We ran DFT-r2SCAN on ordered Ge$_{0.8}$Sn$_{0.2}$S$_{0.4}$Se$_{0.6}$ (R$\bar{3}$m, no. 166) and found that its average volume per atom is 22.0 Å³/atom.

When Nb3B4 (Immm) is calculated with HISS, the average volume per atom is 10.2 Å³/atom. Measurements on Nb3B4 (Immm) find a volume of 10.97 Å³/atom (diffraction).

When a random alloy of Si$_{0.633}$Ir$_{0.367}$C (F$\bar{4}$3m, no. 216) is calculated with DFT-r2SCAN, the average volume per atom is 11.1 Å³/atom.

We ran SevenNet-0 (machine-learned potential) on V5Cr4 (I4/mmm) and found that its average volume per atom is 12.3 Å³/atom.

We ran r2SCAN+rVV10 on K3InSb2 (Ibam) and found that its average volume per atom is 38.9 Å³/atom.

We ran DFT-r2SCAN on MgTaN2 (P63/mmc) (no spin) and found that its average volume per atom is 10.3 Å³/atom.

When BeMgGe2P4 (I-4) is calculated with PET-OMAD-S (machine-learned potential), the average volume per atom is 19.5 Å³/atom.

We ran DFT-PBEsol on C$_6$CrNb$_2$V$_3$W$_2$ (Pm, no. 6) and found that its average volume per atom is 10.4 Å³/atom.

We ran r2SCAN+U on MgMnO$_6$Ti$_2$ (R3, no. 146) and found that its average volume per atom is 10.6 Å³/atom.

We ran DFT-r2SCAN on Fe$_2$Ga$_3$Sr (Cmcm, no. 63) and found that its average volume per atom is 18.2 Å³/atom.

We ran DFT (LDA) on Ta3W5 (Im-3m) and found that its average volume per atom is 15.9 Å³/atom.

We ran DFT-r2SCAN on ZnAuF6 (R-3) and found that its average volume per atom is 12.9 Å³/atom.

We ran DFT-r2SCAN on C$_3$VZr$_2$ (P4/mmm, no. 123) and found that its average volume per atom is 11.8 Å³/atom.

We ran DFT-r2SCAN on CdIrO$_6$Sr$_3$ (R$\bar{3}$c, no. 167) and found that its average volume per atom is 14.2 Å³/atom.

We ran revTPSS on InF3 (R-3c) and found that its average volume per atom is 16.3 Å³/atom. Measurements on it find a volume of 15.19 Å³/atom (diffraction).

We ran r2SCAN+D3(BJ)-ATM on RhScTe (F$\bar{4}$3m, no. 216) and found that its average volume per atom is 20.4 Å³/atom.

We ran DFT-r2SCAN on Ba$_{12}$InZn$_5$ (Immm, no. 71) and found that its average volume per atom is 44.2 Å³/atom.

We ran optB86b-vdW on BaIrPb (P4/nmm, no. 129) (at 2 gigapascals) and found that its average volume per atom is 27.5 Å³/atom.

When PbFCl-type BaFI is calculated with PET-OMAD-S+D3(BJ) (machine-learned potential), the average volume per atom is 26.7 Å³/atom. Experimentally, it has a volume of 28.74 Å³/atom (diffraction).

We ran PET-OMat-S (machine-learned potential) on AgKMgTe$_2$ (I$\bar{4}$m2, no. 119) and found that its average volume per atom is 31.7 Å³/atom.

We ran DFT-r2SCAN on WRh2 (Cmcm) and found that its average volume per atom is 14.3 Å³/atom.

When CuLa$_2$O$_6$Ru (C2/m, no. 12) is calculated with DFT-r2SCAN, the average volume per atom is 12.5 Å³/atom.

We ran DFT-r2SCAN on ThCr2Si2-type As$_2$BaRh$_2$ (I4/mmm, no. 139) and found that its average volume per atom is 21.4 Å³/atom.

We ran HSEsol on O$_8$Po$_3$Ti (Ia$\bar{3}$, no. 206) and found that its average volume per atom is 12.9 Å³/atom.

We ran r2SCAN+rVV10 on As$_2$Cs$_2$Sb (Fmmm, no. 69) and found that its average volume per atom is 41.7 Å³/atom.

When ordered Ta$_{1.5}$Nb$_{1.5}$Pt (R$\bar{3}$, no. 148) (2/2 SL) is calculated with PET-MAD-S 1.6 (machine-learned potential), the average volume per atom is 17.2 Å³/atom.

We ran DFT-PBEsol on Pb$_3$STe$_2$ (Immm, no. 71) (biaxially strained by -1.5% in the (010) plane) and found that its average volume per atom is 29.9 Å³/atom.

We ran SevenNet-l3i5 (machine-learned potential) on ordered In$_{0.25}$Ga$_{0.75}$P$_{0.5}$Sb$_{0.5}$ (Pm, no. 6) (-1.5% [100] uniaxial strain) and found that its average volume per atom is 26.2 Å³/atom.

When ordered ZnS$_{0.5}$Se$_{0.5}$ (I$\bar{4}$2d, no. 122) is calculated with N12, the average volume per atom is 20.8 Å³/atom.

When Mg2Cu3Al2 (R-3m) is calculated with DFT-r2SCAN, the average volume per atom is 15.5 Å³/atom.

When CsNO$_3$ (Pmmn, no. 59) is calculated with r2SCAN+D3(BJ), the average volume per atom is 17.2 Å³/atom. Measurements on CsNO3 (P31) find a volume of 17.70 Å³/atom (diffraction).

We ran DFT-r2SCAN on WC-type HfS and found that its average volume per atom is 17.1 Å³/atom.